Computed values

monoclinic PuYbGe₂O₇ (C2) by r²SCAN -> E_above_hull 42 meV per atom, energy of cohesion 5.63 eV atom⁻¹, DOS at the Fermi level 0.78 per eV per atom, bare linear specific-heat coefficient γb 20.1 mJ/(mol K²), calculated density 7.10 g/cm3, ΔHf (incl. SOC) -2.644 eV atom⁻¹
monoclinic GaHg₃Br (C2) by r²SCAN+rVV10 -> E_above_hull 69 meV per atom, energy of cohesion 1.53 eV atom⁻¹, DOS at the Fermi level 0.21 per eV per atom, bare linear specific-heat coefficient γb 2.45 mJ/(mol K²), calculated density 9.38 g/cm3, ΔHf (incl. SOC) -0.177 eV atom⁻¹
Fe4Al3 (I4/mmm), +4.5% uniaxial strain along [001] by PBEsol+DMFT -> γel 192.92 mJ/(mol K²)
orthorhombic CuBa₂S₃ (Immm) by PBEsol+DMFT -> γel 1.602 mJ/(mol K²)
rhombohedral PtCoN (R3̄m) by r²SCAN -> E_above_hull 94 meV per atom, energy of cohesion 5.07 eV atom⁻¹, DOS at the Fermi level 0.26 per eV per atom, bare linear specific-heat coefficient γb 1.83 mJ/(mol K²), calculated density 13.81 g/cm3, ΔHf (incl. SOC) 0.004 eV atom⁻¹
rock-salt KBr (Fm-3m) by r²SCAN+rVV10 -> constant-volume heat capacity (Cv, 50 K) 27.8 J/(mol K), constant-volume heat capacity (Cv, 100 K) 42.0 J/(mol K), constant-volume heat capacity (Cv, 200 K) 47.8 J/(mol K), constant-volume heat capacity (Cv, 298 K) 48.8 J/(mol K), constant-volume heat capacity (Cv, 600 K) 49.6 J/(mol K), constant-volume heat capacity (Cv, 1000 K) 49.8 J/(mol K) [experiment: heat capacity = 52.3 J/(mol K) (300 K)]
tetragonal yttrium platinum borocarbide (YPt₂B₂C) (I4/mmm) by r²SCAN -> E_above_hull 62 meV per atom, energy of cohesion 6.61 eV atom⁻¹, DOS at the Fermi level 0.37 per eV per atom, bare linear specific-heat coefficient γb 5.28 mJ/(mol K²), calculated density 11.05 g/cm3, ΔHf (incl. SOC) -0.688 eV atom⁻¹
monoclinic ordered NbAs₀.₇₅P₀.₂₅ (C2) by r²SCAN -> mean coefficient of linear thermal expansion at T = 300 K 6.180 10⁻⁶/K, mode-averaged Grüneisen parameter at T = 300 K 1.495, Cp at 300 K 45.48 J/(mol K), S(298.15 K) 51.90 J/(mol K)
tetragonal Ga₄V₂Sc (I4/mmm), under an applied pressure of 8 GPa by PBEsol+DMFT -> γel 10.094 mJ/(mol K²)
orthorhombic RuIrW₂ (Cmmm) by r²SCAN -> lowest ω_opt(Γ) (< 0 if imaginary) 77.44 cm-1, mean coefficient of linear thermal expansion at T = 300 K 6.443 10⁻⁶/K, mode-averaged Grüneisen parameter at T = 300 K 2.437, Cp at 300 K 98.92 J/(mol K), S(298.15 K) 143.72 J/(mol K)
triclinic Ag₄Cl₅ (P1̄) by r²SCAN+rVV10 -> E_above_hull 26 meV per atom, energy of cohesion 2.78 eV atom⁻¹, DOS at the Fermi level 0.57 per eV per atom, bare linear specific-heat coefficient γb 12.06 mJ/(mol K²), calculated density 5.20 g/cm3
D024 Al₃Dy by r²SCAN -> E_above_hull 6 meV per atom, DOS at the Fermi level 0.23 per eV per atom, bare linear specific-heat coefficient γb 2.20 mJ/(mol K²), calculated density 5.30 g/cm3 [experiment: Al3Dy (phase not stated): density = 5.267 g/cm³ (X-ray density)]